Within optB88-vdW, tetragonal HgCaC4N4S4 (I-4) is found to have a formation energy per atom of -0.24 eV/atom. mullite-type Bi2Ga4O9 was studied in revPBE, where its bulk modulus B equals 80 GPa. Experimentally, it has a bulk modulus of 102 GPa (synchrotron powder XRD in diamond anvil cell). Within r2SCAN, Sr2NiSi3 (Pmm2) is found to have a density of states at the Fermi level of 0.35 per eV per atom. Within LDA (VWN), SnBiO2Cl (I4mm) is found to have a calculated Eg of 1.53 eV. hexagonal Be5Ti (P6/mmm) was studied in PBEsol, where its bulk modulus B equals 130 GPa. Within r2SCAN+rVV10, triclinic C15H17IO3 (P-1) is found to have an iodine electric field gradient (Vzz) of -107 ×10²¹ V/m², an EFG asymmetry parameter η at the I site of 0.49, a magnitude of the I quadrupole coupling constant of 1785 MHz and a highest-frequency I NQR line of 513 MHz. The (021) surface of Pr3AsO6 (Cmc21) was studied in r2SCAN (remark: may be polar), where its specific surface energy equals 0.95 J/m². Within r2SCAN, hexagonal ScAuGe (P-6m2) is found to have a germanium electric field gradient (Vzz) of 10.3 ×10²¹ V/m², an EFG asymmetry parameter η at the Ge site of 0.00, a magnitude of the Ge quadrupole coupling constant of 49.0 MHz and a highest-frequency Ge NQR line of 8.16 MHz.